Compound	Space group	Case	observed	Functional	Remark	Result
RuCo2Cu	I-4m2	-	-	rev-vdW-DF2	-	calculated VBM–CBM gap 0.00 eV
a-HfO2–ZrO2–Al2O3 (45.7 mol% HfO2, 40 mol% ZrO2, 14.3 mol% Al2O3)	-	-	-	r²SCAN+rVV10	a learned potential made the glass	density 6.69 g/cm³
BaGa2GeIn	Imm2	-	-	HSE	-	V/N 24.9 Å^3/atom
Li3O4Ta	Pmn21	at p = 7.5 GPa	Li3O4Ta (C2/c) at ambient pressure: volume 9.39 Å³/atom (diffraction)	GGA-PBEsol	-	V/N 9.8 Å^3/atom
Cl9Cs3NaTi2	C2/m	-	-	r²SCAN+U+rVV10	-	principal EFG component V_zz at the Na site -0.09 ×10²¹ V/m²; asymmetry parameter of the electric field gradient at Na 0.08; magnitude of e²qQ/h at the Na site 0.236 MHz; frequency of the uppermost Na NQR line 0.118 MHz; principal EFG component V_zz at the Ti site 5.04 ×10²¹ V/m²; asymmetry parameter of the electric field gradient at Ti 0.90
LuCu6Ta7O22	C2	temperature: 300	-	Boltzmann equation in r²SCAN	-	average lattice thermal conductivity at room temperature from the Boltzmann transport equation with r2SCAN 2.00 W/m-K; smallest eigenvalue of the κ_L tensor at room temperature (r2SCAN-BTE) 1.63 W/m-K; ratio of largest to smallest principal lattice thermal conductivity at room temperature from the phonon Boltzmann equation at the r²SCAN level 1.34; average phonon linewidth-to-frequency ratio at room temperature from the Boltzmann transport equation with r2SCAN 3.10 %; ratio of coherence conductivity κ_c to total lattice thermal conductivity κ_L at room temperature (BTE with the r2SCAN functional) 39.40 %
Ti2Ga	P63/mmc	-	formation enthalpy -117 kJ/mol (powder, 298 K, direct synthesis calorimetry)	r²SCAN	-	enthalpy of formation -0.46 eV per atom
amorphous Ge41Se59	-	-	-	r²SCAN+rVV10	a learned potential made the glass; this method failed its lab check; its conductivities tend to be low	Allen–Feldman thermal conductivity κ_AF at T = 600 K 0.177 W/m-K
Al7GaSr2	P-4m2	neutral Al_Ga, cell size N_atoms = 40	-	optB88-vdW	-	density of states within about 0.4 eV of the Fermi energy 0.265 states/eV per atom
Ga4Pd2RuY	R-3m	-	-	r²SCAN	-	CIELAB lightness L* 75; CIELAB a* 2; CIELAB b* 2; C*_ab 3
Li2Lu2STe3	C2	-	-	GGA-PBEsol	without LO-TO splitting	highest Γ-point phonon frequency 322 cm-1
Ca2ScRh5Si2	P4/mbm	-	-	r²SCAN	-	400–700 nm absorption cross section per volume of a sphere in water in the small-particle limit 23 μm²/μm³; 700–1350 nm absorption cross section per volume of a sphere in water in the small-particle limit 6.5 μm²/μm³
FrCmTe4	P4/nbm	-	-	r²SCAN+rVV10	-	electron effective mass in the ab plane 0.55 m₀; conduction-band effective mass along c 4.0 m₀
Fe7Ni8Si8	F-43m	-	-	r²SCAN	-	V/N 13.6 Å^3/atom
Fd-3m PrPt2(110) on Fm-3m Pd(110), fit 3	-	-	-	r²SCAN+rVV10	-	work of separation W_sep 4.16 J/m2; closest atomic contact across the interface 2.72 angstrom; Φ(PrPt2) − Φ(Pd) -1.28 eV
O12PbRh2Se4	P1	-	-	r²SCAN	-	E_above_hull 0.0 meV atom⁻¹; cohesion energy 3.97 eV per atom; density 5.72 g/cm³; E_form (SOC) -0.903 eV per atom
Tb3GaO6	Cmc21	(110) surface, ending in O over Tb, from the bulk band edges	-	HSE	4f levels left out	surface EA 0.87 eV
O5Pd2Sr3	Immm	-	-	HSE06 with spin-orbit coupling where it matters, over all directions	-	electron effective mass 0.49 m₀
GaLiS2	P-4m2	-	-	rSCAN	-	enthalpy of formation -1.18 eV per atom
(10-10) FePt5 surface	P-62m	8.2 Å thin film	-	DFT-LDA	-	net magnetization 0.77 μB/atom
Co6GaMn5	Cmmm	-	-	r²SCAN	-	logarithmic volume derivative of the magnetic moment 0.36; bulk modulus B 200 GPa
wurtzite-stannite CdCu2GeS4	-	-	band gap 2.05 eV (orthorhombic)	DFT-LDA	-	calculated max. energy gap near E_F 0.578 eV; calculated HOMO-LUMO gap 0.578 eV
BiHfMg	P4/nmm	-	-	r²SCAN	-	minimum magnesium–bismuth bond distance d_min 3.00 angstrom; NN Hf–Hf separation 3.08 angstrom
Ga8O20Sr3Ti3	P-1	-	-	r²SCAN+U	-	electron occupation of the 4s subshell per gallium atom 0.5; normalized first moment of the occupied Ga 4s projected density of states about the VBM -8.23 eV; electron occupation of the 4p subshell per gallium atom 0.8; normalized first moment of the occupied Ga 4p projected density of states about the VBM -6.00 eV; electron occupation of the 3d subshell per titanium atom 2.0; normalized first moment of the occupied Ti 3d projected density of states about the VBM -4.30 eV
YRuB4	Pbam	-	-	r²SCAN	-	C11 504 GPa; C12 99.3 GPa; C13 109 GPa; C22 500 GPa; C23 111 GPa; C33 437 GPa
Ca2BiNbO6	Cmc21	-	-	r²SCAN	-	minimum niobium–oxygen bond distance d_min 1.84 angstrom; minimum bismuth–oxygen bond distance d_min 2.22 angstrom; minimum calcium–oxygen bond distance d_min 2.32 angstrom
CoFeGaIr	F-43m	-	-	r²SCAN	-	CIELAB lightness L* 82
GeNaS7Sm3	P63	-	-	r²SCAN	-	Pugh's ratio B/G 1.93; longitudinal sound velocity v_L 4.82 km/s; v_t 2.67 km/s; average sound velocity 2.98 km/s; Debye temperature (Θ_D) 318 K; glass limit of κ_lat 0.73 W/m-K
perfluoronaphthalene (C10F8)	-	uniaxial strain ∥ [010]: +2.4%, transverse dimensions constant	-	HISS	doubtful	reciprocal of the direction-averaged inverse hole effective mass 7.942 m₀
Au2NaPSe4	I222	at p = 1.5 GPa	-	HISS	-	calculated direct gap E_g,dir 2.050 eV
B4FeNa3O9	P21/m	-	-	r²SCAN+U	-	enthalpy of formation -2.44 eV per atom
Nb2FePdSn2	I-42d	-	-	r²SCAN+SOC	The undoped crystal's own electrons and holes change the coefficient by 10 μV/K or more up to 10¹⁹ per cm³ at 600 K and up to 10²⁰ at 900 K, and the second set's often at heavier doping and lower temperature too. Those values, of which some even have their sign reversed, hang on the gap, and on giving electrons and holes the same relaxation time. HSE06 gives these bands a gap of 0.81 eV	electrical conductivity per relaxation time σ/τ of the undoped material at 600 K 0.028 ×10¹⁸ per Ω m s; electrical conductivity per relaxation time σ/τ of the undoped material at 900 K 0.40 ×10¹⁸ per Ω m s